Simulation summary

CuBF4 (space group Cmcm)
functional: r²SCAN
volume per atom: 11.9 Å³ per atom

2H-stannic sulfide (space group P-3m1, trigonal), at 4.5 GPa
functional: PET-OMat-S+D3(BJ) (machine-learned potential)
lowest zone-center optical phonon frequency (negative if imaginary): 217.0 cm^-1

Ba in a 10 nm thick Al9Ga8In19N36 layer
functional: VASP (HSE06 on PBE+U geometries)
defect level (VBM = 0): 1.210 eV
electron capture barrier: 0.0219 eV
decimal logarithm of the non-radiative Shockley–Read–Hall lifetime: -9.56 s
log₁₀ of the internal quantum efficiency ηi at J = 10 A/cm²: -1.27 %

PbMnO(BO3) (space group Pnma)
functional: r²SCAN
magnetization M: 0.57 μ_B/atom

ScIr4Zn3 (space group Im-3m)
functional: r²SCAN
D_calc: 14.77 g/cm³
E_coh per atom: 5.04 eV per atom
DOS at the Fermi level: 0.37 per eV per atom

monoclinic Ni-Cu-Al compound NiCu2Al (space group P2/m, monoclinic)
functional: GGA-PBEsol
a: 4.157 Å
length of lattice vector b: 2.706 Å
lattice parameter c: 4.288 Å
D_calc: 7.564 g/cm³
mean nearest-neighbour distance: 2.480 Å
β (conventional cell): 104.5 °

orthorhombic Pd-Pt-Cu compound Pd2PtCu (space group Cmmm, orthorhombic)
functional: GGA-PBEsol
magnetization M: 0.00 μ_B/atom

monoclinic FeO5PV (space group C2/c, monoclinic)
functional: PBE+U
maximum on-site magnetic moment: 3.46 Bohr magnetons
μ0M: 0.00 T
min(E_non-FM) − EFM: -2 meV per magnetic atom

rocksalt calcia (space group Fm-3m, cubic), +3.6% biaxial strain in the (001) plane, other dimensions held
functional: GGA-PBEsol
mean nearest-neighbour distance: 2.388 Å
shortest O–X distance (X in the first shell): 2.388 Å
largest O–ligand distance in the first coordination shell: 2.474 Å

beta-nickel(III) oxyhydroxide
functional: HSE06
HSE06 band gap: 1.60 eV
experiment: NiO(OH) (phase not stated): optical gap 1.75 eV (approximate, n-type, charged electrode material, optical absorption)

tetragonal Y-Au compound YAu2 (space group I4/mmm, tetragonal)
functional: GGA-PBEsol
remark: without LO-TO splitting
maximum zone-center phonon frequency (no LO-TO splitting): 173 cm^-1

monoclinic manganese iron fluoride MnFeF6 (space group C2/c, monoclinic), element: Mn
functional: PBEsol+U+V (U and V by linear response)
largest magnetic moment on any atom calculated with PBEsol+U+V: 3.94 Bohr magnetons

monoclinic S4SiSr2 (space group P21/m, monoclinic)
functional: an optimally tuned hybrid with spin-orbit coupling
theoretical band gap Eg: 4.87 eV
experiment: optical gap 4.35 eV (roughly, the onset of absorption, at an unstated temperature, by diffuse reflectance, on a powder)

PdOsAs2Se2 (space group P21)
functional: r2SCAN+rVV10
volume per atom: 18.1 Å³ per atom

Ru2ZrSn (space group Fm-3m)
functional: HSE06
theoretical band gap Eg: 0.48 eV

rocksalt tantalum(IV) carbide, at 10 GPa
functional: PET-OMAD-S (machine-learned potential)
remark: without LO-TO splitting
maximum zone-center phonon frequency (no LO-TO splitting): 596 cm^-1

elpasolite-type AlF6H8N2Na
functional: r²SCAN
D_calc: 2.27 g/cm³
E_compound − E_competing phases: -4 meV/atom
E_coh per atom: 3.97 eV per atom

rhombohedral indium(II) telluride (InTe) (space group R3m, rhombohedral), two-dimensional structure, 2 layers
functional: PET-OMAD-S+D3(BJ) (machine-learned potential)
cleavage energy: 0.52 J/m^2

rhombohedral CsI2O6Tl (space group R3m, rhombohedral)
functional: r²SCAN
ΔEf: -0.79 eV per atom

tetragonal Zr-Ni-Zn-Bi compound ZrNi2ZnBi2 (space group P-4m2, tetragonal)
functional: r²SCAN
D_calc: 9.76 g/cm³
E_coh per atom: 3.76 eV per atom
DOS at the Fermi level: 0.18 per eV per atom

rhombohedral B4Mg2OTi (space group R-3m, rhombohedral)
functional: GGA-PBE
bulk modulus B: 175 GPa

Bi2Sc2Hf3S12 (space group P1)
functional: r2SCAN+rVV10
magnetization M: 0.00 μ_B/atom

MgFeTi4O10 (space group Amm2)
functional: r2SCAN+U
D_calc: 3.89 g/cm³
E_compound − E_competing phases: 1 meV/atom
experiment: Mg0.5Fe0.5Ti2O5 (alloy, pseudobrookite, Cmcm): density 3.904 g/cm³ (X-ray)

B3 aluminium antimonide, +3% uniaxial strain along [110], other dimensions held
functional: GW (G0W0 from PBE)
theoretical band gap Eg: 1.50 eV
experiment: unstrained AlSb (zincblende, F-43m): band gap 1.62 eV